Calculated properties

According to r²SCAN+rVV10, CaBi2TeSe3 [R3m, no. 160] has an atomic volume of 29.7 Å^3/atom.
At the DFT-r2SCAN level, La2Ru4IrB4 [Fmmm, no. 69] shows an atomic volume of 14.4 Å^3/atom.
At the DFT-r2SCAN level, Be4NiO5 [Pmn21, no. 31] shows an atomic volume of 7.3 Å^3/atom.
Measurements on NaF (Fm-3m) find a volume of 12.44 Å³/atom (303 K, diffraction). At the RPBE level, rock-salt NaF [Fm-3m] shows an atomic volume of 14.0 Å^3/atom.
According to r²SCAN+rVV10, LaCuSiTe4 [Pnn2, no. 34] has an atomic volume of 30.4 Å^3/atom.
According to DFT-r2SCAN, LaIr2GaSn [P4/nmm, no. 129] has an atomic volume of 20.5 Å^3/atom.
According to r²SCAN+U, SrFeO3 [C2/m, no. 12] has an atomic volume of 11.8 Å^3/atom.
At the HSE06+D3 level, TlGaSSe [P63mc] (+1.2% uniaxial strain along [11-20]) shows an atomic volume of 26.3 Å^3/atom.
At the r²SCAN+rVV10 level, K2NaP [P63/mmc, no. 194] shows an atomic volume of 29.8 Å^3/atom.
As measured, YAlGe (Cmcm) has a volume of 20.31 Å³/atom (diffraction). According to DFT-r2SCAN, YAlGe [P-6m2] has an atomic volume of 20.7 Å^3/atom.
At the DFT-r2SCAN level, CsBa2Pd2Si15 [I41md, no. 109] (spin-restricted) shows an atomic volume of 21.4 Å^3/atom.
At the DFT-r2SCAN level, Co3Zn5 [Fmmm] shows an atomic volume of 12.3 Å^3/atom.
At the r²SCAN+rVV10 level, Na2CdIrCl8 [P2/m, no. 10] shows an atomic volume of 23.9 Å^3/atom.
At the r²SCAN+SOC level, TiHfMoSi6 [P2, no. 3] shows an atomic volume of 14.4 Å^3/atom.
Experiment gives Nb3Sb (Pm-3n) a volume of 18.24 Å³/atom (diffraction). At the DFT-r2SCAN level, Nb3Sb [Pm-3n] shows an atomic volume of 18.4 Å^3/atom.
According to DFT-r2SCAN, Mg12Pd6Ga [R-3] has an atomic volume of 17.9 Å^3/atom.
At the DFT-PBEsol level, In2Al4AsPSb4 [Cm, no. 8] shows an atomic volume of 28.2 Å^3/atom.
Experimentally, La10OSe14 (I41/acd) has a volume of 26.70 Å³/atom (293 K, diffraction). At the vdW-DF3-opt2 level, La10OSe14 [I41/acd, no. 142] shows an atomic volume of 26.4 Å^3/atom.
According to TM, ordered Hf0.5Zr0.5Sb0.5P0.5 [P-6m2, no. 187] has an atomic volume of 20.4 Å^3/atom.
In the lab, Al2O3 (R-3c) shows a volume of 8.47 Å³/atom (diffraction). According to r²SCAN+rVV10, alpha-Al2O3 [R-3c, no. 167] has an atomic volume of 8.5 Å^3/atom.
At the DFT-r2SCAN level, Nd2S3 [Pnma] shows an atomic volume of 23.9 Å^3/atom.
According to PET-OMAD-S (machine-learned potential), In2AlPSb2 [F222, no. 22] has an atomic volume of 23.2 Å^3/atom.
According to DFT-r2SCAN, ScTi2Co9 [R-3m] has an atomic volume of 12.6 Å^3/atom.
At the DFT-r2SCAN level, ordered Ga0.75Al0.25P0.5Sb0.5 [Cm, no. 8] shows an atomic volume of 24.6 Å^3/atom.